Calculated properties

Task: estimate the r2SCAN meta-GGA result for CdHgS2 (R3m).
Answer: unit-cell edge length a 4.183 Å and lattice parameter c 20.43 Å

Q: What does DFT (PBEsol) give for Ruddlesden-Popper barium orthostannate (I4/mmm) (-0.8% strain applied along the [001] axis)?
A: The unit-cell edge length a is 4.163 Å, the lattice parameter c is 13.06 Å, the density is 6.712 g/cm^3, the mean nearest-neighbor separation is 2.211 Å, the d_min(Sn–first shell) is 2.062 Å and the d_max from Sn to its first coordination shell is 2.082 Å.
Experiment gives Ba2SnO4 (I4/mmm) a density of 6.4 g/cm³ (nanostructure, experimental, nanocrystalline powder, hydrostatic in toluene). Experiment gives unstrained Ba2SnO4 (I4/mmm) a = 4.13, c = 13.27 Å.

Q: What does DFT (PBEsol) give for Fe2Ni (C2/m) (+0.5% biaxial strain in the (001) plane)?
A: The unit-cell edge length a is 12.99 Å, the b-axis lattice constant is 2.459 Å, the lattice parameter c is 4.325 Å, the density is 8.651 g/cm^3, the mean nearest-neighbor separation is 2.459 Å and the d_min(Fe–first shell) is 2.459 Å.

Q: What does DFT (PBEsol) give for zinc-blende ZnSe (F-43m) (-1% uniaxial strain along [111])?
A: The unit-cell edge length a is 5.621 Å, the density is 5.400 g/cm^3, the mean nearest-neighbor separation is 2.428 Å, the d_min(Se–first shell) is 2.428 Å, the d_max from Se to its first coordination shell is 2.436 Å and the mean transverse strain ε_trans is 0.254 %.
Experimentally, unstrained ZnSe (F-43m) has a density of 5.26 g/cm³ (theoretical density). Experimentally, unstrained ZnSe (cF8, F-43m) has a = 5.66 Å.

Task: estimate the DFT-LDA result for Zn3S2Te (P3m1).
Answer: unit-cell edge length a 3.918 Å, lattice parameter c 9.621 Å, density 5.034 g/cm^3, mean nearest-neighbor separation 2.341 Å, d_min(Te–first shell) 2.513 Å and d_max from Te to its first coordination shell 2.592 Å

Q: What does DFT (PBEsol) give for argutite (germanium dioxide)?
A: The unit-cell edge length a is 4.426 Å, the lattice parameter c is 2.887 Å, the density is 6.144 g/cm^3, the mean nearest-neighbor separation is 1.885 Å and the minimum distance from Ge to any other atom is 1.885 Å.
Experiment gives it a = 4.395, c = 2.86 Å (X-ray diffraction) and a density of 6.28 g/cm³ (rutile, 298 K).

Task: estimate the DFT (PBEsol) result for CdSnZn₂O₄ (Imm2).
Answer: unit-cell edge length a 5.611 Å, b-axis lattice constant 5.666 Å, lattice parameter c 8.008 Å, density 5.556 g/cm^3 and mean nearest-neighbor separation 2.048 Å

Task: estimate the DFT (PBEsol) result for Ru₂Al₃ (I4/mmm).
Answer: unit-cell edge length a 3.072 Å, lattice parameter c 14.27 Å, density 6.984 g/cm^3 and mean nearest-neighbor separation 2.538 Å

Q: What does DFT (PBEsol) give for rhombohedral KNbO3 (R3m) (-2.25% biaxial strain in the (0001) plane)?
A: The unit-cell edge length a is 5.529 Å, the lattice parameter c is 7.054 Å, the density is 4.801 g/cm^3, the mean nearest-neighbor separation is 2.074 Å, the d_min(O–first shell) is 1.902 Å and the d_max from O to its first coordination shell is 2.071 Å.
Experiment gives unstrained KNbO3 (orthorhombic, Amm2) a density of 4.621 g/cm³ (single crystal).

Q: What does DFT (PBE) give for CrMoCN (P3m1) (remark: doubtful)?
A: The unit-cell edge length a is 2.809 Å, the lattice parameter c is 5.437 Å, the density is 7.777 g/cm^3, the mean nearest-neighbor separation is 2.084 Å and the minimum atomic pair distance r_min is 2.048 Å.

Q: What does DFT (PBEsol) give for Cu3Au-type PtCu₃?
A: The unit-cell edge length a is 3.668 Å, the density is 12.98 g/cm^3, the mean nearest-neighbor separation is 2.594 Å, the d_min(Pt–first shell) is 2.594 Å and the d_max from Pt to its first coordination shell is 2.594 Å.
In the lab, it shows a = 3.68 Å (cP4).

Q: What does r2SCAN meta-GGA give for GaBAsSb (R3m) (+1.6% biaxial strain in the (0001) plane)?
A: The unit-cell edge length a is 3.918 Å, the lattice parameter c is 19.03 Å, the density is 5.460 g/cm^3, the mean nearest-neighbor separation is 2.243 Å, the d_min(As–first shell) is 2.084 Å and the d_max from As to its first coordination shell is 2.084 Å.

Q: What does DFT (PBEsol) give for alpha-alane (aluminum hydride) (under 1.5 GPa pressure)?
A: The unit-cell edge length a is 4.276 Å, the lattice parameter c is 11.70 Å, the density is 1.614 g/cm^3, the mean nearest-neighbor separation is 1.718 Å, the d_min(Al–first shell) is 1.718 Å and the d_max from Al to its first coordination shell is 1.718 Å.
Experimentally, AlH3 (R-3c) at ambient pressure has a density of 1.42 g/cm³. Experimentally, AlH3 (α, R-3c) at ambient pressure has a = 4.449, c = 11.804 Å.

Task: estimate the DFT (PBEsol) result for FeSi-type PtAl (under 2.5 GPa pressure).
Answer: unit-cell edge length a 4.849 Å, density 12.94 g/cm^3, mean nearest-neighbor separation 2.587 Å, d_min(Pt–first shell) 2.587 Å, d_max from Pt to its first coordination shell 2.603 Å and relative volume variation -1.190 %
In the lab, PtAl (FeSi type (B20), P213) at ambient pressure shows a = 4.864 Å. In the lab, PtAl (P213) at ambient pressure shows a density of 12.8 g/cm³ (X-ray).

Q: What does DFT (PBEsol) give for body-centered cubic molybdenum?
A: The unit-cell edge length a is 3.131 Å, the density is 10.38 g/cm^3, the mean nearest-neighbor separation is 2.712 Å and the average distance from Mo to its 8 nearest neighbors is 2.712 Å.
When Mo (Im-3m) is measured, a = 3.146 Å (bcc, 298 K) and the density is 10.2 g/cm³ (cubic).

Q: What does DFT (PBEsol) give for AuCu I (under 9 GPa pressure)?
A: The unit-cell edge length a is 2.787 Å, the lattice parameter c is 3.495 Å, the density is 15.94 g/cm^3, the mean nearest-neighbor separation is 2.634 Å, the d_min(Au–first shell) is 2.634 Å and the d_max from Au to its first coordination shell is 2.787 Å.
When AuCu (tetra-auricupride, P4/mmm) at ambient pressure is measured, the density is 15.03 g/cm³. When AuCu (P4/mmm) at ambient pressure is measured, a = 2.8, c = 3.67 Å (X-ray diffraction).

Task: estimate the DFT (PBEsol) result for rock-salt ScAs (Fm-3m).
Answer: unit-cell edge length a 5.411 Å, density 5.027 g/cm^3 and mean nearest-neighbor separation 2.705 Å
When ScAs (Fm-3m) is measured, a = 5.464 Å (NaCl type, 298 K).

Task: estimate the DFT (PBEsol) result for half-Heusler MgCuSn.
Answer: unit-cell edge length a 6.156 Å, density 5.881 g/cm^3 and mean nearest-neighbor separation 2.666 Å
In the lab, it shows a = 6.22 Å.

Task: estimate the PBE+D3(BJ) result for VReS₄ (P3̄m1) (biaxial ε∥ = +1%, (0001) plane).
Answer: unit-cell edge length a 3.165 Å, lattice parameter c 23.00 Å, density 6.081 g/cm^3, mean nearest-neighbor separation 2.367 Å, d_min(Re–first shell) 2.387 Å and d_max from Re to its first coordination shell 2.407 Å

Task: estimate the DFT (PBEsol) result for D022 titanium trialuminide (+1.6% strain applied along the [001] axis).
Answer: unit-cell edge length a 3.806 Å, lattice parameter c 8.693 Å, density 3.397 g/cm^3, mean nearest-neighbor separation 2.691 Å, d_min(Ti–first shell) 2.691 Å and d_max from Ti to its first coordination shell 2.889 Å
When unstrained TiAl3 (D0_22, I4/mmm) is measured, a = 3.844, c = 8.596 Å. When unstrained TiAl3 (I4/mmm) is measured, the density is 3.4 g/cm³.

Task: estimate the DFT (PBEsol) result for chalcopyrite zinc silicon arsenide (I4̄2d) (biaxial ε∥ = -2%, (001) plane).
Answer: unit-cell edge length a 5.482 Å, lattice parameter c 11.14 Å, density 4.826 g/cm^3, mean nearest-neighbor separation 2.373 Å, d_min(Zn–first shell) 2.416 Å and d_max from Zn to its first coordination shell 2.416 Å
In the lab, unstrained ZnSiAs2 (I-42d) shows a = 5.61, c = 10.88 Å. In the lab, unstrained ZnSiAs2 (chalcopyrite, I-42d) shows a density of 4.7 g/cm³.

Task: estimate the DFT (PBEsol) result for B3 zinc oxide.
Answer: unit-cell edge length a 4.559 Å, density 5.704 g/cm^3, mean nearest-neighbor separation 1.974 Å and average distance from O to its 4 nearest neighbors 1.974 Å
As measured, it has a = 4.47 Å (zinc-blende). As measured, ZnO (phase not stated) has a density of 5606 kg/m³ (hexagonal).

Q: What does DFT (PBE) give for SnGe₂ (P3m1)?
A: The unit-cell edge length a is 4.290 Å and the lattice parameter c is 10.52 Å.

Task: estimate the r2SCAN meta-GGA result for hcp cadmium (under 1 GPa pressure).
Answer: unit-cell edge length a 2.952 Å, lattice parameter c 5.724 Å, density 8.644 g/cm^3, mean nearest-neighbor separation 2.952 Å, d_min(Cd–first shell) 2.952 Å and d_max from Cd to its first coordination shell 3.331 Å
When Cd (P63/mmc) at ambient pressure is measured, a = 2.979, c = 5.617 Å (293 K). When Cd (hcp, P63/mmc) at ambient pressure is measured, the density is 8.65 g/cm³ (293 K).